formula & space group & system & functional & remark & result & expt. \\
\hline
LuSb2O4Cl & P4/mmm & - & r2SCAN & - & mean atomic volume 15.3 A^3/atom & - \\
CuLa amorphous alloy (atomic ratio Cu:La = 51:49) & - & - & r2SCAN & a learned potential made the glass; this method failed its lab check & total thermal conductivity at 300 K 5.51 W/mK; electronic thermal conductivity at 300 K 5.22 W/mK; κ$_L$(300 K) 0.29 W/mK & - \\
β-Ga2O3 & C2/m & Li on Ga's site next to interstitial Li & r2SCAN & - & binding energy of the complex ((Li$_{\mathrm{Ga}}$–Li$_{\mathrm{i}}$)$^{+1}$ from Li$_{\mathrm{Ga}}^{0}$ + Li$_{\mathrm{i}}^{+1}$, > 0 is attractive) 0.87 eV; binding energy of the complex ((Li$_{\mathrm{Ga}}$–Li$_{\mathrm{i}}$)$^{0}$ from Li$_{\mathrm{Ga}}^{-1}$ + Li$_{\mathrm{i}}^{+1}$, > 0 is attractive) 1.29 eV; binding energy of the complex ((Li$_{\mathrm{Ga}}$–Li$_{\mathrm{i}}$)$^{-1}$ from Li$_{\mathrm{Ga}}^{-2}$ + Li$_{\mathrm{i}}^{+1}$, > 0 is attractive) 1.75 eV & - \\
SiSeO & P3$_1$, no. 144 & - & TASK & - & hole effective mass m$_h$* harmonically averaged over directions 1.041 m_e & - \\
Co$_3$Ni & P6$_3$/mmc, no. 194 & - & r2SCAN + spin-orbit coupling & - & m$_{orb}$(Co) for M ∥ c 0.068 Bohr magnetons; m$_{orb}$(Ni) for M ∥ c 0.033 Bohr magnetons; Co orbital moment for magnetization along the a axis 0.067 Bohr magnetons; Ni orbital moment for magnetization along the a axis 0.032 Bohr magnetons & - \\
Zr2NbGe & P4/mmm & - & r2SCAN & - & worst-axis ρ$_{0λ}$ 19.1 ×10⁻¹⁶ Ω m² & - \\
1L-GeSe/Ti (10-10) interface & - & - & r2SCAN+rVV10 & the sheet didn't stay whole & ideal work of separation (unrelaxed) 4.667 J/m^2; vertical separation d$_z$ at the interface 1.46 Å; contact work function 3.927 eV; shift of the vacuum level caused by the 2D overlayer 0.678 eV & - \\
SrBiCuSe3 & P21/m & - & HSE06 + spin-orbit coupling & - & undoped electrical conductivity over relaxation time along the best-conducting direction at 600 K 0.0042 ×10¹⁸ per Ω m s; undoped electrical conductivity over relaxation time along the best-conducting direction at 900 K 0.11 ×10¹⁸ per Ω m s; electrical conductivity divided by relaxation time (undoped, second-best conducting axis, 600 K) 0.00099 ×10¹⁸ per Ω m s; electrical conductivity divided by relaxation time (undoped, second-best conducting axis, 900 K) 0.025 ×10¹⁸ per Ω m s; smallest principal value of intrinsic σ/τ at 600 K 3.6e-05 ×10¹⁸ per Ω m s; smallest principal value of intrinsic σ/τ at 900 K 0.0017 ×10¹⁸ per Ω m s & - \\
Sc3Zn3Ga2 & Cmcm & - & r2SCAN & - & free-carrier plasma frequency 2.77 eV; Fermi-surface rms average of v$_F$ 2.99 ×10⁵ m/s; product of resistivity and mean free path 22.1 ×10⁻¹⁶ Ω m²; minimum unscreened plasma frequency 2.29 eV; ħω_p (max) 3.26 eV; electrical resistivity times electron mean free path (ρ·λ) for transport along the best axis 16.3 ×10⁻¹⁶ Ω m² & - \\
Cs4HgP2 & R-3m & - & vdW-DF-cx & - & mean atomic volume 41.0 A^3/atom & - \\
C$_{12}$H$_{22}$Er$_2$O$_{23}$ & P1, no. 1 & - & r2SCAN+rVV10 & - & average electron effective mass 7.80 m_e & - \\
Nb$_4$GeC$_2$P & P-6m2, no. 187 & - & r2SCAN & - & unscreened free-carrier plasma energy ħω_p 4.34 eV; smallest principal Drude plasma energy ħω_p 4.23 eV; lowest plasmon frequency 21.26 eV; absorptance averaged over the solar spectrum in the opaque limit 43 %; luminous transmittance of a 10 nm thick film 22 %; width of the energy range where the principal components of Re ε differ in sign 0.00 eV & - \\
Ca$_2$Ni$_3$RhSn$_4$ & P-4m2, no. 115 & - & r2SCAN & - & Ca 3d projected DOS at the Fermi level (states/eV per Ca atom) 0.34; Ni 3d projected DOS at the Fermi level (states/eV per Ni atom) 0.47; Rh 4d projected DOS at the Fermi level (states/eV per Rh atom) 0.59; Sn 5s projected DOS at the Fermi level (states/eV per Sn atom) 0.034; Sn 5p projected DOS at the Fermi level (states/eV per Sn atom) 0.40 & - \\
Y$_3$MgCo$_2$ & P4/mmm, no. 123 & - & r2SCAN & - & L* 76; CIELAB red-green coordinate a* 0.00; CIE b* 0.00; chroma C* 1 & - \\
barium zirconate (BaZrO$_3$) & I4/mcm, no. 140 & - & r2SCAN+D3(BJ)-ATM & - & mean atomic volume 14.8 A^3/atom & BaZrO3 (Pm-3m): volume = 14.73 Å³/atom (diffraction) \\
Hf2ON2 & P1 & - & r2SCAN & - & hydrostatic pressure coefficient of the energy gap -3.6 meV/GPa; calculated V(dE_g/dV) 0.81 eV; calculated volume deformation potential of the minimum direct band gap 0.81 eV; incompressibility K 226 GPa & - \\
4H-silicon carbide & - & native carbon interstitial adjacent to vanadium on the silicon site & HSE06 & - & total magnetisation (charge state +3) 0 Bohr magnetons; total magnetisation (charge state +2) 1 Bohr magnetons; total magnetisation (charge state 0) 1 Bohr magnetons; total magnetisation (charge state -1) 0 Bohr magnetons & - \\
LiPN$_2$ & I-42d, no. 122 & absolute temperature 300 K & r2SCAN & - & 50% quantile of the κ$_L$-weighted phonon frequency distribution for a 100 nm grain size 188 cm⁻¹; 90% quantile of the κ$_L$-weighted phonon frequency distribution for a 100 nm grain size 372 cm⁻¹ & - \\
vanadium pentafluoride (VF$_5$) & R3c, no. 161 & - & r2SCAN+rVV10 & - & E$_{ST}$ (electron) 1.14 eV; depth of the electron polaron state below the conduction band minimum 2.39 eV; self-trapping energy E$_{ST}$ of an electron polaron on a metal or metalloid atom 1.14 eV & - \\
Pt$_2$NiZn & I4/mmm, no. 139 & (100) surface plane, 9.7 Å thin film & LDA & - & electronic DOS in a window of about ±0.2 eV centered on the Fermi energy 1.010 states/eV per atom; spin polarization around the Fermi energy -54.63 %; max. atomic spin moment m$_s$ 0.704 Bohr magnetons & - \\
BaZn$_3$(BO$_3$)$_2$F$_2$ & P-3, no. 147 & absolute temperature 600 K & r2SCAN & - & median mean free path Λ of thermal energy carriers 5.7 nm; κ-weighted median phonon speed 2.4 km/s; κ-weighted median phonon relaxation time 2.2 ps & - \\
Ca$_2$Pd$_3$O$_8$ & R-3m, no. 166 & absolute temperature 600 K & r2SCAN & - & lattice thermal conductivity κ$_L$ of an individual 100 nm crystallite along the a axis 9.6 W/mK; phonon thermal conductivity in the b direction inside one 100 nm grain 9.6 W/mK; single-grain lattice thermal conductivity κ$_l$ (c axis, 100 nm grain) 4.8 W/mK & - \\
InGaZnO4 & P2/m & Sn on Ga's site next to Zn on Ga's site, an ordered alloy & HSE06 & - & total magnetisation (charge state +1) 1 Bohr magnetons; total magnetisation (charge state 0) 0 Bohr magnetons & - \\
beryllium fluoride (BeF$_2$) & P4$_2$/nmc, no. 137 & - & r2SCAN+rVV10 & - & shear modulus G 35 GPa; Young's modulus E 86 GPa & - \\